compound; symmetry; functional; vibrational entropy (50 K) [J/(mol K)]; vibrational entropy (100 K) [J/(mol K)]; vibrational entropy (200 K) [J/(mol K)]; vibrational entropy (298 K) [J/(mol K)]; vibrational entropy (600 K) [J/(mol K)]; vibrational entropy (1000 K) [J/(mol K)]; expt.
KInTe2; I4/mcm, no. 140; r²SCAN+rVV10; 36.4; 84.8; 146.8; 185.6; 254.4; 305.2; -
olivine-type Mn2SnSe4; -; r²SCAN+rVV10; 39.9; 109.2; 210.0; 275.1; 394.8; 483.0; -
ZrPdSi; Pnma, no. 62; DFT (r2SCAN); 5.1; 23.1; 58.5; 84.3; 133.8; 171.3; -
Ca2MnWO6; R3; r²SCAN+U; 13; 51; 135; 207; 359; 481; -
CrPSe3S; C2/m, no. 12; r²SCAN+rVV10; 21.0; 60.6; 130.8; 181.2; 279.6; 355.2; -
La2ScAlO6; P2_1/c, no. 14; DFT (r2SCAN); 12; 48; 128; 198; 349; 471; -
ordered GaSb0.125As0.875; F-43m, no. 216; DFT (r2SCAN); 7.4; 22.4; 48.2; 66.0; 99.6; 124.8; -
Ag4Sn3Se8; R-3m, no. 166; r²SCAN+rVV10; 117; 280; 506; 648; 904; 1095; -
goethite (FeO(OH)); Pnma; r²SCAN+U; 1.6; 9.2; 31.6; 53.2; 104.0; 147.6; standard entropy = 60.38 J/(mol K) (goethite, 298.15 K)
CuIn5Te8; P-42m, no. 111; r²SCAN+rVV10; 133; 294; 507; 641; 881; 1058; -
Sr2MnTaO6; P21/c; r²SCAN+U; 16; 62; 153; 227; 380; 503; -
Na3PaSn2S6; C2/m; DFT (r2SCAN); 60; 167; 332; 443; 647; 798; -
Ba3Ga(BO3)3; R-3; DFT (r2SCAN); 24; 86; 210; 309; 528; 714; -
benitoite-type BaZrSi3O9; -; DFT (r2SCAN); 21; 67; 161; 244; 433; 596; -
Ru4Al3B2; P4/mmm, no. 123; DFT (r2SCAN); 7.2; 37.8; 117.9; 185.4; 326.7; 437.4; -
Ca4RhO6; R-3c, no. 167; DFT (r2SCAN); 9; 46; 142; 223; 395; 530; -
Na3IrO4; Cmmm, no. 65; DFT (r2SCAN); 9.6; 36.8; 102.4; 160.0; 282.4; 380.8; -
ZnMoO4; P2_1/c, no. 14; DFT (r2SCAN); 13.2; 40.8; 93.0; 134.4; 222.0; 294.0; ZnMoO4 (P-1): standard entropy = 133.72 J/(mol K)
RhTe; P6_3/mmc, no. 194; DFT (r2SCAN); 10.8; 32.0; 62.0; 81.0; 115.4; 140.6; -
SrAgO2; C2/m, no. 12; DFT (r2SCAN); 12.4; 36.0; 78.0; 110.4; 174.4; 224.4; -
dravite tourmaline NaMg3Al6Si6O18(BO3)3(OH)4; -; DFT (r2SCAN); 16; 97; 362; 637; 1318; 1922; -
ordered HgGe0.5Si0.5As2; I-4, no. 82; r²SCAN+rVV10; 30.8; 65.2; 117.6; 153.2; 220.4; 270.8; -
CoCrS3; P2_1/m, no. 11; DFT (r2SCAN); 5.0; 24.0; 73.5; 114.0; 194.5; 257.0; -
Bi2MgZrO6; R3, no. 146; DFT (r2SCAN); 26; 72; 163; 237; 393; 516; -
Sr2P2S6; P2_1/c, no. 14; DFT (r2SCAN); 33; 99; 210; 291; 451; 575; -
spinel CuRh2S4; -; DFT (r2SCAN); 12.6; 48.3; 123.9; 182.0; 296.8; 384.3; -
Rb6H5Cl; C2/m, no. 12; r²SCAN+rVV10; 92; 192; 318; 408; 594; 742; -
Y2Cu2O5; Pnma, no. 62; DFT (r2SCAN); 12.6; 48.6; 126.9; 192.6; 332.1; 442.8; Y2Cu2O5 (Pna21): standard entropy = 196.5 J/(mol K) (powder, 298.15 K, adiabatic calorimetry)
La2MgGeO6; R-3; DFT (r2SCAN); 14; 52; 133; 203; 355; 477; -
Cu2SnTe3; Imm2, no. 44; r²SCAN+rVV10; 45.0; 109.2; 198.6; 255.0; 358.2; 433.8; Cu2SnTe3 (phase not stated): standard entropy = 278 J/(mol K) (298 K, EMF)
Na4SnSe4; P-421c; r²SCAN+rVV10; 49.5; 136.8; 265.5; 350.1; 503.1; 617.4; -
ordered Ga0.5Al0.5Te; P-6m2, no. 187; r²SCAN+rVV10; 13.6; 31.6; 58.4; 76.4; 110.0; 135.2; -